Li2BaHfS4 (I-42m) was studied in DFT-r2SCAN, where its EFG tensor eigenvalue V$_{zz}$ for Li equals 0.191 ×10²¹ V/m², its electric field gradient asymmetry η at the lithium nucleus equals 0.00, its magnitude of the Li quadrupole coupling constant equals 0.184 MHz, its highest NQR transition frequency for Li equals 0.092 MHz, its EFG tensor eigenvalue V$_{zz}$ for Ba equals -2.09 ×10²¹ V/m² and its electric field gradient asymmetry η at the barium nucleus equals 0.00. Within DFT (LDA), a (010)-oriented SnGe$_{2}$SeTe$_{2}$ surface (No. 8) (6.3 Å film) is found to have a CBM depth below vacuum of 4.49 eV. Within DFT-HSE06, K2PdI2Br2 (Pmm2) is found to have a calculated minimum vertical gap between the valence and conduction bands of 1.95 eV, a calculated E$_{g}$ (with SOC) of 1.64 eV and a calculated smallest same-k valence-to-conduction gap with SOC of 1.87 eV. Within DFT-r2SCAN, Cr$_{2}$MnAl (No. 99) is found to have an unscreened free-carrier plasma energy ħω_p of 3.48 eV, a minimum Drude plasma frequency over polarization directions of 2.23 eV, a first (lowest) plasmon energy of 17.11 eV, a solar-weighted absorptance of an optically thick sample of 50 %, a fraction of daylight transmitted by a 10-nm-thick film of 23 % and a width of the hyperbolic frequency range of 0.00 eV. Within DFT-r2SCAN, MgCN$_{2}$ (No. 166) (at 600 K) is found to have a force from third-order IFCs as % of that from second-order IFCs at classical thermal displacements of 21 and a percentage of lattice thermal conductivity from wave-like tunnelling of 5. Within DFT-HSE06, SiO$_{2}$ (No. 14) (-0.75% biaxial strain in the (100) plane) is found to have a calculated minimum direct band gap of 7.570 eV. In the lab, unstrained SiO2 (P42/mnm) shows an optical gap of 8.75 eV (single crystal, 290 K, optical absorption threshold). ZrO$_{2}$ with a Ni$_{3}$Bi metal gate was studied in r²SCAN with HSE06 band edges (remark: a learned potential made the glass; doubtful), where its Schottky barrier to the valence band equals 3.692 eV. Within DFT-r2SCAN, SrInAl (No. 62) is found to have a number of electrons in occupied 5s states per In atom of 1.2, an occupied In 5s band center relative to the Fermi level of -6.17 eV, a number of electrons in occupied 5p states per In atom of 2.6, an occupied In 5p band center relative to the Fermi level of -2.57 eV, a number of electrons in occupied 3p states per Al atom of 2.4 and an occupied Al 3p band center relative to the Fermi level of -2.65 eV. TiMnAu$_{4}$Zn$_{2}$ (No. 123) was studied in DFT-r2SCAN, where its electronic density of states near the Fermi level (within about 0.2 eV) equals 0.509 states/eV per atom, its spin polarization near E$_{F}$ equals -4.12 % and its largest single-site spin moment (m$_{max}$) equals 4.176 Bohr magnetons. Within DFT-r2SCAN, MgNi$_{2}$In$_{2}$ (No. 59) is found to have an ε$_{2}$^inter(3 eV) of 14 and an ε$_{2}$^inter(5 eV) of 6.6. Li2YInS4 (P2/m) was studied in DFT-r2SCAN, where its electron band mass equals 0.49 mₑ. Within PBEsol+DMFT at 600 K with a fixed double counting, Ti$_{3}$Cr$_{3}$GaGe$_{2}$ (No. 189) (double counting: fixed, bands: pbesol, kelvin: 600) is found to have a magnetic-ion contribution to the states at the poorer edge of the DMFT gap (0 if there is no gap or a wide band sets it) of 0.00 %. Within DFT-r2SCAN, Ba$_{2}$TmReO$_{6}$ (No. 225) is found to have an average volume of barium atoms by Bader partitioning of 22.2 Å^3, an average volume of thulium atoms by Bader partitioning of 11.7 Å^3, an average volume of rhenium atoms by Bader partitioning of 10.1 Å^3 and an average volume of oxygen atoms by Bader partitioning of 13.0 Å^3. Ba$_{3}$Ti$_{2}$S$_{7}$ (No. 139) (at 1 GPa) was studied in DFT-PBEsol, where its lattice parameter a equals 4.709 Å, its lattice parameter c equals 24.84 Å, its density equals 4.413 g/cm3, its mean NN distance equals 2.571 Å, its shortest Ba–neighbor distance in the first coordination shell equals 3.067 Å and its d$_{max}$ from Ba to its first coordination shell equals 3.349 Å. Within DFT-r2SCAN, Ca6SeTeS4 (C2) is found to have an enthalpy of formation of -2.31 eV atom⁻¹. Within SCAN, ZrPd2Zn (P63/mmc) (remark: doubtful: it includes the strain energy of another functional's geometry) is found to have an enthalpy of formation of -0.74 eV atom⁻¹. A Si atom occupying a N lattice site (SiN) in Li$_{8}$N$_{2}$Te (No. 109) was studied in DFT-HSE06 (remark: further charges may be stable), where its charge-state transition level (3+/0) referenced to the VBM equals 1.11 eV, its charge-state transition level (3+/0) under the CBM equals 2.28 eV, its charge-state transition level (0/-) referenced to the VBM equals 1.86 eV and its charge-state transition level (0/-) under the CBM equals 1.53 eV. NpAm2O6 (P-3m1) was studied in DFT-r2SCAN, where its magnetization equals 1.29 T and its P(E$_{F}$) equals 100 %. Within DFT-HSE06, Ba$_{2}$Cu$_{2}$FeF$_{12}$ (No. 2) is found to have a calculated minimum vertical gap between the valence and conduction bands of 0.75 eV. Within DFT-r2SCAN, the YB$_{2}$/ZnSe(110) interface is found to have an interfacial energy of 0.12 J/m2. O on F's site in AgSO3F (P21) (site 2a at 0.26 0.12 0.53) was studied in r²SCAN with HSE06 band edges (remark: further charges may be stable), where its charge-state transition level (0/-) referenced to the VBM equals 1.98 eV and its charge-state transition level (0/-) under the CBM equals 2.41 eV. Within DFT-r2SCAN, Na2PbO2 (Pbcn) is found to have an average phonon frequency of the Na atoms of 192 cm^-1, an average phonon frequency of the Pb atoms of 94 cm^-1 and an average phonon frequency of the O atoms of 352 cm^-1. Within r²SCAN+U, Sn$_{3}$MoF$_{9}$ (No. 9) is found to have a calculated hydrostatic deformation potential of the lowest direct gap (dE/d ln V) of 1.76 eV, a logarithmic volume derivative of the magnetic moment of 0.00 and a K of 13.0 GPa. Within DFT-r2SCAN, Ca$_{2}$Pt$_{2}$Ge (No. 43) is found to have a magnitude of the Ge quadrupole coupling constant of 19.3 MHz and a highest NQR transition frequency for Ge of 3.16 MHz. Within DFT-r2SCAN, Ta$_{3}$CrAl$_{2}$C$_{2}$ (No. 156) is found to have an EFG tensor eigenvalue V$_{zz}$ for Cr of 0.79 ×10²¹ V/m², an electric field gradient asymmetry η at the chromium nucleus of 0.00, a magnitude of the Cr quadrupole coupling constant of 2.87 MHz and a highest NQR transition frequency for Cr of 1.44 MHz. A Na–vacancy defect pair (NaZn–VZn) in zinc-blende ZnS was studied in DFT-HSE06 (remark: the host may rearrange around Na_Zn–v_Zn(0); Na_Zn–v_Zn can rearrange into a lower defect; the host may rearrange around v_Zn(+1)), where its association energy (Na$_{Zn}^{-}$ + V$_{Zn}^{+}$ ⇌ (Na$_{Zn}$-V$_{Zn}$)$^{0}$, isolated defects minus complex) equals 1.20 eV. Within DFT-r2SCAN, LaMgPt$_{2}$P$_{2}$ (No. 164) is found to have a ρ × λ (worst axis) of 141 ×10⁻¹⁶ Ω m². Within DFT-r2SCAN, V$_{6}$FePt (No. 200) is found to have a N(E$_{F}$) of 0.65 per eV per atom. Co$_{3}$Ga (No. 139) was studied in DFT-r2SCAN, where its enthalpy of formation equals -0.05 eV atom⁻¹. Within r²SCAN+D3(BJ)-ATM, InGa$_{2}$Al$_{2}$As$_{5}$ (No. 44) is found to have an enthalpy of formation of -0.48 eV atom⁻¹. CuGa$_{4}$ (No. 65) was studied in DFT-r2SCAN (remark: metallic, and in good metals electrons carry most of the heat), where its B/G equals 4.95, its longitudinal sound velocity equals 3.85 km s⁻¹, its shear wave velocity equals 1.53 km s⁻¹, its average speed of sound equals 1.74 km s⁻¹, its Debye characteristic temperature equals 201 K and its minimum lattice thermal conductivity κ$_{min}$ equals 0.58 W/m-K. a (110)-oriented β-CuSe surface (terminated by Cu over 2 Cu) was studied in DFT-r2SCAN, where its electron work function equals 5.21 eV.